Computed values

According to PBEsol+DMFT, Fe2CoNiB4 [Amm2] (+1% biaxial strain in the (010) plane) has an electronic heat capacity coefficient γ of 25.256 mJ/(mol K²).
At the PBEsol+DMFT level, the (010) surface of Fe2Co2Al7 [C2/m, No. 12] (7.4 Å thick film) shows an electronic heat capacity coefficient γ of 54.93 mJ/(mol K²).
According to PBEsol+DMFT, BaNiZnAs2 [I-4m2, No. 119] has an electronic heat capacity coefficient γ of 9.935 mJ/(mol K²).
According to PBEsol+DMFT, niobium monoarsenide (NbAs) [I4_1md, No. 109] (biaxial ε∥ = +2.4%, (100) plane) (remark: doubtful: the k-mesh, or the interpolation on it, may be too coarse) has an electronic heat capacity coefficient γ of 0.604 mJ/(mol K²). When NbAs (I41md) is measured, the Sommerfeld coefficient is 0.09 mJ/(mol K²) (below 7 K, by thermal relaxation calorimetry, on three single crystals together).
At the PBEsol+DMFT level, the (110) surface of HfV2WN2 [P4mm, No. 99] (4.3 Å thick film) shows an electronic heat capacity coefficient γ of 35.934 mJ/(mol K²).
According to PBEsol+DMFT, ScPdNS [P4/mmm, No. 123] has an electronic heat capacity coefficient γ of 2.684 mJ/(mol K²).
At the PBEsol+DMFT level, Ir2Rh3Al5 [P4/mmm, No. 123] shows an electronic heat capacity coefficient γ of 6.14 mJ/(mol K²).
At the PBEsol+DMFT level, YRuZn2 [I4/mmm, No. 139] shows an electronic heat capacity coefficient γ of 3.636 mJ/(mol K²).
According to PBEsol+DMFT, HfNi2Si2 [I4/mmm] has an electronic heat capacity coefficient γ of 5.775 mJ/(mol K²).
According to PBEsol+DMFT, Hf4Mo [R-3m] (on the lattice of Ta4Mo) has an electronic heat capacity coefficient γ of 11.205 mJ/(mol K²).
According to PBEsol+DMFT, VReSe3Te [Pm, No. 6] has an electronic heat capacity coefficient γ of 4.902 mJ/(mol K²).
At the PBEsol+DMFT level, the (010) surface of TiPdSi [Pnma] (5.6 Å film) shows an electronic heat capacity coefficient γ of 10.449 mJ/(mol K²).